{"compound": "black P", "space_group": "Cmce", "method": "r2SCAN+D4", "volume per atom [Å³/atom]": 20, "expt.": "volume 19.03 Å³/atom (293 K, diffraction)"}
{"compound": "ZnAl2O4 spinel", "space_group": "Fd-3m", "system": "+1% uniaxial strain along [110]", "method": "HSE06", "volume per atom [Å³/atom]": 9, "expt.": "unstrained ZnAl2O4 (Fd-3m): volume 9.44 Å³/atom (diffraction)"}
{"compound": "ordered Ta0.6Nb0.4C", "space_group": "Immm", "method": "PBEsol", "volume per atom [Å³/atom]": 11}
{"compound": "Ag4SnSe5", "space_group": "I4/m", "method": "r2SCAN", "volume per atom [Å³/atom]": 22}
{"compound": "YInN2", "space_group": "I41/amd", "method": "LDA", "volume per atom [Å³/atom]": 13}
{"compound": "BeCdGeO4", "space_group": "I-4", "method": "SevenNet-0+D3(BJ) (machine-learned potential)", "volume per atom [Å³/atom]": 12}
{"compound": "Mg6CuAg", "space_group": "I4/mmm", "method": "r2SCAN", "volume per atom [Å³/atom]": 19}
{"compound": "Hf7Ir2N6", "space_group": "R-3m", "method": "r2SCAN", "volume per atom [Å³/atom]": 13}
{"compound": "Rb12Th6Se19", "space_group": "P-1", "method": "r2SCAN+rVV10", "volume per atom [Å³/atom]": 34}
{"compound": "YMg5Ag", "space_group": "Cmcm", "method": "r2SCAN", "volume per atom [Å³/atom]": 23}
{"compound": "YSi2NbO8", "space_group": "I-4", "method": "PBEsol", "volume per atom [Å³/atom]": 10}
{"compound": "Ba3Zn2Ga4", "space_group": "P-6m2", "method": "r2SCAN", "volume per atom [Å³/atom]": 29}
{"compound": "CCl2F2", "space_group": "Fdd2", "system": "under an applied pressure of 3 GPa", "method": "SevenNet-l3i5+D3(BJ) (machine-learned potential)", "remark": "doubtful: it relaxed to a cell whose proportions differ from the given one's by over 8%", "volume per atom [Å³/atom]": 16}
{"compound": "Ag2Se", "space_group": "Cmcm", "method": "PET-OMAD-S (machine-learned potential)", "volume per atom [Å³/atom]": 18, "expt.": "Ag2Se (P212121): volume 19.86 Å³/atom (290 K, diffraction)"}
{"compound": "BaV(PO4)2", "space_group": "C2/m", "method": "r2SCAN+U", "volume per atom [Å³/atom]": 14}
{"compound": "LaZnCl5", "space_group": "C2/c", "method": "r2SCAN+rVV10", "volume per atom [Å³/atom]": 31}
{"compound": "Hg2Co3O8", "space_group": "P-1", "method": "r2SCAN+U", "volume per atom [Å³/atom]": 11}
{"compound": "V9S16", "space_group": "C2/m", "method": "r2SCAN", "volume per atom [Å³/atom]": 22}
{"compound": "Ti5Ru4Pd", "space_group": "P4/mmm", "method": "r2SCAN", "volume per atom [Å³/atom]": 15}
{"compound": "Sc3PtZn3Si2", "space_group": "P-62m", "method": "LDA", "volume per atom [Å³/atom]": 16}
{"compound": "Y2Sc2ZrP3", "space_group": "Imm2", "method": "r2SCAN+rVV10", "volume per atom [Å³/atom]": 20}
{"compound": "Li2BaIn2Sn2", "space_group": "R-3m", "method": "r2SCAN", "volume per atom [Å³/atom]": 27}
{"compound": "Li3BiS3", "space_group": "P-31m", "method": "r2SCAN", "volume per atom [Å³/atom]": 20}
{"compound": "Ca2TaMoO6", "space_group": "P21/m", "method": "HSE06", "volume per atom [Å³/atom]": 12}